Calculated properties

According to RPBE, ZnBaLi4(10-10) (P-6m2, #187) has a RPBE adsorption energy of N of -0.82 eV.
As measured, PbTe (Fm-3m) has an electronic permittivity of 33 (approximate value). At the r²SCAN+rVV10 with independent particles and r²SCAN+rVV10's gap level, rock-salt lead(II) telluride (structure relaxed with r2SCAN+rVV10) shows an electronic contribution to the dielectric constant of 23.2.
At the r²SCAN+rVV10 level, C8H8O3S (P21/c, #14) shows an energy above the convex hull of 238 meV/atom, a cohesive energy (E_coh) of 4.87 eV/atom and a theoretical density of 1.60 g/cm3.
At the r²SCAN level, Al4ScY (F-43m, #216) shows a modulus of rigidity (G) of 69.8 GPa, an elastic modulus of 166 GPa, a transverse contraction ratio of 0.19, a theoretical density of 3.50 g/cm3, a hydrostatic bulk modulus of 89.7 GPa and a universal anisotropic index of 0.03.
According to GGA-PBEsol, Sn substituting for Pb (next to 2 Se and 4 Te) in Pb4Cd3SeTe6 (C2/m) (8.33% Sn) has a calculated occupied-unoccupied gap of 0.000 eV.
According to HSE, AgLaBaS3 (Cmcm, #63) has a calculated maximum gap around the Fermi energy of 2.694 eV and a calculated occupied-unoccupied gap of 2.694 eV.
At the r²SCAN+rVV10 level, La5In2Te2 (Cmce) shows an incompressibility of 49 GPa.
According to r²SCAN+rVV10, UBr2F2 (C2/m, #12) has an energy above the convex hull of 55 meV/atom, a cohesive energy (E_coh) of 4.91 eV/atom, a theoretical density of 5.53 g/cm3 and a SOC-corrected formation energy of -2.759 eV/atom.
At the r²SCAN level, MnTiAs (Pnma, #62) (remark: metallic, and in good metals electrons carry most of the heat) shows a Pugh ratio (K/G) of 1.38, a longitudinal wave velocity of 5.77 km s⁻¹, a transverse speed of sound of 3.51 km s⁻¹, an average speed of sound of 3.87 km s⁻¹, a Debye temperature TD of 472 K and a minimal lattice thermal conductivity (k_min) of 1.2 W/m·K.
According to r²SCAN, LiScPdGe (F-43m) has an energy above the convex hull of 0.0 meV/atom, a cohesive energy (E_coh) of 4.19 eV/atom and a theoretical density of 6.27 g/cm3.
At the PET-OMat-S (machine-learned potential) level, Al9V2Sr (P6/mmm, #191) shows a formation energy of -0.1 eV/atom.
According to r²SCAN, Ga2Mo4Ti (Pmm2, #25) has an energy relative to competing phases of 4 meV/atom and a density of states at the Fermi level of 0.42 per eV per atom.
In the lab, FeBaO3 (cubic perovskite, Pm-3m) shows a saturation moment per atom of 0.7 μB (powder, in a saturating field, magnetisation). At the r²SCAN+U level, FeBaO3 (P63/mmc, #194) shows a magnetization M of 0.0 μ_B/atom.
According to HSE, Cr2AuTe4 (Fd-3m, #227) has a calculated VBM–CBM gap of 0.0 eV.
According to SevenNet-0 (machine-learned potential), BiSbOS2 (Ima2, #46) has an atomic volume of 23 Å³ per atom.
According to OFR2, Cu2SiTe3 (Cc, #9) (remark: doubtful: it includes the strain energy of another functional's geometry) has a formation energy of -0.1 eV/atom.
According to HSE, RbMnBr4 (C2/c) has a maximum absolute local magnetic moment on Mn (atomic-sphere integration) of 3.98 μB.
In experiments on UAs (Fm-3m), the ordered moment is 2.2 μB (NaCl type, for U, type IA phase, below 63 K). According to rVV10, rock-salt uranium arsenide has an electronic density of states near the Fermi level (within about 0.4 eV) of 2.717 states/eV per atom, a DOS spin polarization near EF of 76.96 % and a largest single-site spin moment (m_max) of 2.171 μB.
At the r²SCAN level, Ta2SnO6 (C2/m, #12) shows a mean Sn Bader volume of 19.8 Å³, a mean Ta Bader volume of 9.7 Å³ and a mean O Bader volume of 15.2 Å³.
According to r²SCAN, Ga3RhLa2 (Fmmm, #69) has a 4s orbital population per Ga atom (occupied states) of 1.1, an EF-referenced center of mass of the occupied Ga 4s partial DOS of -6.41 eV, a 4p orbital population per Ga atom (occupied states) of 2.1 and an EF-referenced center of mass of the occupied Ga 4p partial DOS of -2.18 eV.
At the r²SCAN shifted to the HSE06 gap level, CuGd3SiS7 (P63, #173) shows a long-wavelength index of refraction of 2.58, an electronic contribution to the dielectric constant of 6.68, a 589 nm refractive index of 2.75, a double refraction at long wavelengths of 0.077, a birefringence at a wavelength of 589 nm of 0.104 and a Vd of 11.
According to r²SCAN + SOC, electrons as charge carriers in GaNH3F3 (Aem2, #39) has a maximum power factor divided by relaxation time at room temperature of 3.1 ×10¹⁰ W/(m K² s), a maximum power factor divided by relaxation time at 600 K of 8.5 ×10¹⁰ W/(m K² s) and a maximum power factor divided by relaxation time at 900 K of 15 ×10¹⁰ W/(m K² s).
According to GW (G0W0@HSE06), Co_In in cubic spinel cadmium indate (12.5% Co doping) has a calculated maximum gap around the Fermi energy of 2.525 eV and a calculated occupied-unoccupied gap of 2.525 eV.
According to r²SCAN+rVV10, NbTe3 (Cmcm, #63) has an exfoliation energy normalised by in-plane area of 24.5 meV/Å², an E_exfol/atom of 67 meV/atom, an exfoliation energy from a more stable stacking of 27.2 meV/Å², a monolayer density of states at the Fermi level of 0.37 per eV per atom and a monolayer work function of 4.42 eV.
At the r²SCAN level, Nb6Si5 (Ibam, #72) (remark: metallic, and in good metals electrons carry most of the heat) shows a Pugh ratio (K/G) of 1.70, a longitudinal wave velocity of 7.24 km s⁻¹, a transverse speed of sound of 4.16 km s⁻¹, an average speed of sound of 4.62 km s⁻¹, a Debye temperature TD of 549 K and a minimal lattice thermal conductivity (k_min) of 1.4 W/m·K.
In the lab, SnCs2P2Se6 (P21/c) shows a band gap of 2.06 eV (monoclinic). At the DD-r²SCANH with r²SCAN's spin-orbit coupling level, SnCs2P2Se6 (P21/c, #14) (structure relaxed with r2SCAN+rVV10) shows a calculated VBM–CBM gap of 3.3 eV.
According to r²SCAN, Ti3VO6 (R3) has an atomic volume of 10 Å³ per atom.
At the r²SCAN level, ZrGeSi (Cmcm, #63) shows a plasma frequency ωp of 3.30 eV, a root-mean-square Fermi velocity of 6.12 ×10⁵ m/s, a figure of merit ρ0λ of 29.8 ×10⁻¹⁶ Ω m², a plasma frequency along the direction where it is lowest of 2.05 eV, a maximum plasma frequency of 3.91 eV and a product of bulk resistivity and mean free path (ρ0λ) along the optimal axis of 22.7 ×10⁻¹⁶ Ω m².
At the r²SCAN+rVV10 level, gallaborane (GaH2(BH4)) (C2/c, #15) shows an energy above the convex hull of 63 meV/atom, a cohesive energy (E_coh) of 2.89 eV/atom and a theoretical density of 1.84 g/cm3.
At the GGA-PBEsol level, ZnLa2 (C2/c) shows an atomic volume of 28 Å³ per atom.
According to r²SCAN, Al4AsO3 (I4/mmm) has a formation energy of -0.9 eV/atom.
According to r²SCAN, Al2Ru2LaB (P4/mmm, #123) has a lattice vibrational free energy at 50 K of 49 meV/atom, a lattice vibrational free energy at 100 K of 46 meV/atom, a lattice vibrational free energy at 200 K of 33 meV/atom, a lattice vibrational free energy at 298 K of 11 meV/atom, a lattice vibrational free energy at 600 K of -96 meV/atom and a lattice vibrational free energy at 1000 K of -295 meV/atom.